MnRhPd<sub>6</sub> (space group P4/mmm) by DFT (PBEsol) (remark: doubtful) => volume per atom 14.4 Å³/atom
TiGeO<sub>4</sub> (space group I-4m2), +1.2% biaxial strain in the (001) plane by DFT (PBEsol) => volume per atom 11.2 Å³/atom
Cu<sub>7</sub>Pb (space group I4/mmm) by HSE06 hybrid DFT (remark: doubtful: it relaxed to a cell whose proportions differ from the given one's by over 8%) => volume per atom 13.7 Å³/atom
YPd<sub>2</sub>Bi (space group P4/mmm) by DFT (PBEsol) => volume per atom 20.6 Å³/atom
Sr<sub>2</sub>YPt<sub>4</sub>In<sub>3</sub> (space group P-4m2) by r2SCAN meta-GGA => volume per atom 24.2 Å³/atom
EuCdGeS<sub>4</sub> (space group Ama2) by r2SCAN+D3 => volume per atom 23.5 Å³/atom
SrPtTeO<sub>6</sub> (space group P312), -4.5% biaxial strain in the (0001) plane by DFT-LDA => volume per atom 13.0 Å³/atom
Sb<sub>1.5</sub>Bi<sub>0.5</sub>Se<sub>3</sub> (space group Pnma), random substitutional alloy by r2SCAN+rVV10 => volume per atom 28.0 Å³/atom
HgAl<sub>2</sub>Se<sub>4</sub> (space group P-42m) by HSE06 hybrid DFT => volume per atom 26.1 Å³/atom; vs expt.: HgAl2Se4 (I-4): volume 24.99 Å³/atom (diffraction)
RbTlS (space group P3m1) by r2SCAN meta-GGA => volume per atom 34.5 Å³/atom
chalcopyrite ZnSiAs2 (space group I-42d) by DFT-LDA => volume per atom 20.8 Å³/atom
In<sub>4</sub>S<sub>2</sub>Te<sub>3</sub>Se (space group P1) by DFT (PBEsol) => volume per atom 31.1 Å³/atom
Mn<sub>2</sub>As (space group P4/nmm) by r2SCAN meta-GGA => volume per atom 15.7 Å³/atom; vs expt.: volume 14.86 Å³/atom (diffraction)
CsRbNbCl<sub>6</sub> (space group P-31c) by r2SCAN+rVV10 => volume per atom 34.7 Å³/atom
AgHgF<sub>3</sub> (space group R3c) by r2SCAN meta-GGA => volume per atom 14.6 Å³/atom
Mn<sub>4</sub>GaAl (space group Cmmm), -1.2% biaxial strain in the (001) plane by PET-OMat-S (machine-learned potential) => volume per atom 11.4 Å³/atom
CrMnB (space group C2/c) by r2SCAN meta-GGA => volume per atom 9.4 Å³/atom
BaSrRhH<sub>5</sub> (space group Imm2), +1.2% uniaxial strain along [100] by DFT (PBEsol) => volume per atom 14.7 Å³/atom
Au3Zn4 (space group R-3m) by r2SCAN meta-GGA => volume per atom 16.7 Å³/atom
ZrGeS3Te (space group P3m1) by DFT-LDA => volume per atom 21.5 Å³/atom
InGaZnO<sub>4</sub> (space group R3m), -2% biaxial strain in the (11-20) plane by r2SCAN meta-GGA => volume per atom 11.5 Å³/atom
Cs<sub>2</sub>RbMg<sub>3</sub>H<sub>9</sub> (space group R-3m), -1% uniaxial strain along [11-20] by SG4 => volume per atom 15.5 Å³/atom
Sn2Ge5Se7 (space group R-3m) by DFT (PBEsol) => volume per atom 22.8 Å³/atom
Y2Ag5F12 (space group C2/m) by r2SCAN meta-GGA => volume per atom 15.8 Å³/atom